[r²SCAN] monoclinic Zr2Se (C2/m, monoclinic): volume per atom = 23 Å³ per atom; vs measured: Zr2Se (Pnnm): volume = 19.98 Å³/atom (diffraction)
[r²SCAN] B20 TcSi: modulus of rigidity (G) = 108 GPa, elastic modulus (E) = 282 GPa, Poisson's ratio ν = 0.31, density ρ = 7.84 g/cm3, bulk modulus = 242 GPa, universal anisotropy index (5G_V/GR + KV/KR − 6) = 0.62; vs measured: density = 7.848 g/cm³ (X-ray)
[PET-OMAD-S (machine-learned potential)] orthorhombic Ge4SnTe5 (Immm, orthorhombic): heat of formation = -0.1 eV per atom
[r²SCAN + spin-orbit coupling] monoclinic CuZn(SeO3)2 (P2_1/c, monoclinic): Cu orbital magnetic moment (spin quantization axis along [0.38 0 1]) = 0.035 μB, Cu orbital moment for magnetization along the b axis = 0.035 μB
[HSE] rhombohedral K7Ta(SO4)6 (R-3, rhombohedral): theoretical minimum vertical gap between the valence and conduction bands = 5.32 eV, theoretical SOC-corrected band gap = 5.19 eV, theoretical smallest direct gap including spin–orbit coupling (SOC) = 5.21 eV
[r²SCAN] tetragonal Cu15Ga4Si (P4/mmm, tetragonal): interband contribution to ε2 at 3 eV = 6.6, interband contribution to ε2 at 5 eV = 7.2
[LDA] trigonal Ti8Al2C3N3 (P3m1, trigonal) (remark: doubtful: it includes the strain energy of another functional's geometry): heat of formation = -1.4 eV per atom
[GGA-PBEsol] orthorhombic Sc3S4 (Cmmm, orthorhombic): modulus of rigidity (G) = 55 GPa, elastic modulus (E) = 134 GPa
[r²SCAN] tetragonal Ag3Zn2Al (P4/mmm, tetragonal): modulus of rigidity (G) = 29.8 GPa, elastic modulus (E) = 82.0 GPa, Poisson's ratio ν = 0.38, density ρ = 8.51 g/cm3, bulk modulus = 110 GPa, universal anisotropy index (5G_V/GR + KV/KR − 6) = 8.9
[r²SCAN] STAS (Sr3Al3TaSi2O14) (remark: signs depend on the cell's orientation): NLO coefficient d11 = -0.78 pm/V
[HSE06 + spin-orbit coupling] YGaTe3 (Ama2): σaa/τ at zero doping and T = 600 K = 0.0018 ×10¹⁸ per Ω m s, σaa/τ at zero doping and T = 900 K = 0.048 ×10¹⁸ per Ω m s, intrinsic b-axis conductivity per unit relaxation time (σb/τ) at T = 600 K = 0.00032 ×10¹⁸ per Ω m s, intrinsic b-axis conductivity per unit relaxation time (σb/τ) at T = 900 K = 0.0074 ×10¹⁸ per Ω m s, ratio of c-axis electrical conductivity to relaxation time at 600 K without doping = 0.00068 ×10¹⁸ per Ω m s, ratio of c-axis electrical conductivity to relaxation time at 900 K without doping = 0.021 ×10¹⁸ per Ω m s
[r²SCAN+rVV10] monoclinic Na2ThSnSe4 (P2/m, monoclinic): first-neighbor distance r(Th–Se) = 2.88 Å, first-neighbor distance r(Na–Se) = 2.99 Å, first-neighbor distance r(Sn–Se) = 2.99 Å
[r²SCAN+rVV10] Cr(110) on Al-ended LiAlO2(101) (γ-LiAlO2 structure): separation between the metal and substrate slabs = 1.45 Å
[r²SCAN shifted to the HSE06 gap] trigonal LiMnPuO6 (P-31c, trigonal): theoretical absorption onset relative to the band gap = 0.08 eV, photon energy at which the direct absorption coefficient reaches 10 μm⁻¹ = 2.82 eV, direct optical absorption coefficient α at λ = 589 nm = 0.00 per μm, photovoltaic efficiency limit of a 0.5 μm film from direct optical transitions = 9.7 %
[HSEsol] SiS2-type BeCl2: theoretical energy band gap = 7.7 eV
[r²SCAN] Y8Sn5Sb (I-4): DOS at EF with SOC = 0.67 per eV per atom
[r²SCAN] orthorhombic Sr5NbN5 (Pbcm, orthorhombic): highest polar LO phonon frequency = 775 cm⁻¹
[r²SCAN] HfNb5C4 (C2/m): elastic tensor component C11 = 407 GPa, elastic tensor component C12 = 125 GPa, elastic tensor component C13 = 162 GPa, elastic tensor component C22 = 450 GPa, elastic tensor component C23 = 148 GPa, elastic tensor component C33 = 384 GPa
[r²SCAN shifted to the HSE06 gap] orthorhombic La2PrNdO4Se3 (Amm2, orthorhombic): refractive index for 589 nm light polarised parallel to the a-axis = 4.30, b-axis refractive index at 589 nm = 2.40, n (E ∥ c, λ = 589 nm) = 2.31
[r²SCAN+rVV10] monoclinic La2NIBr2 (C2/m, monoclinic): mh* along b = 0.84 m_e
[r²SCAN] orthorhombic Hf3ZnO (Cmcm, orthorhombic), (010) surface plane: work function φ = 3.6 eV
[GLLB-SC] zinc-blende MgTe, +0.8% biaxial strain in the (001) plane: theoretical minimum direct band gap = 4.403 eV; vs measured: unstrained MgTe (F-43m): band gap = 3.5 eV (quoted in the Experimental column of Table 1)
[GGA-PBEsol] Ge2SnO4 (C2/m): mh* (harmonic average over directions) = 0.853 m_e
[r²SCAN] tetragonal Pd9InGa2 (P4/mmm, tetragonal): elastic tensor component C11 = 191 GPa, elastic tensor component C12 = 161 GPa, elastic tensor component C13 = 160 GPa, elastic tensor component C33 = 193 GPa, elastic tensor component C44 = 69.9 GPa, elastic tensor component C66 = 69.8 GPa
[r²SCAN shifted to the HSE06 gap] orthorhombic Cs(NH3)NH2 (Pnma, orthorhombic): zero-frequency electronic refractive index = 1.64, optical permittivity ε_opt = 2.69, index of refraction at 589 nm = 1.66, zero-frequency electronic birefringence Δn(0) = 0.044, double refraction for 589 nm light = 0.057, constringence = 36
[optPBE-vdW] tetragonal Ti3Sn (I4/mmm, tetragonal), (100) surface plane, 6.0 Å film: work function φ = 4.2 eV
[HSE] wurtzite InN (P6_3mc, hexagonal): theoretical energy band gap = 0.7 eV; vs measured: band gap = 0.7 eV (300 K, direct)
[r²SCAN] GdLuCu2O2S2 (P4mm): electron occupation of the 4f subshell per lutetium atom = 14, centre of gravity of the occupied Lu 4f states with respect to the top of the valence band = -4.14 eV, electron occupation of the 3d subshell per copper atom = 9.8, centre of gravity of the occupied Cu 3d states with respect to the top of the valence band = -2.12 eV, electron occupation of the 2p subshell per oxygen atom = 4.8, centre of gravity of the occupied O 2p states with respect to the top of the valence band = -3.93 eV
[EAM (force field)] hexagonal WPt5 (P-62m, hexagonal), +2% uniaxial strain along [1-100]: lowest zone-centre optic mode frequency (negative when imaginary) = 47.41 cm⁻¹
[r²SCAN] B2PAs (P-4m2), at 12 GPa: volume per atom = 12 Å³ per atom
[HSE] tetragonal AgSbSeS (P4/mmm, tetragonal): theoretical energy band gap = 0.0 eV
[r²SCAN] hexagonal Sc2NS (P6_3/mmc, hexagonal): real part of the dielectric function at 633 nm = 7.6, imaginary part of the dielectric function at 633 nm = 8.3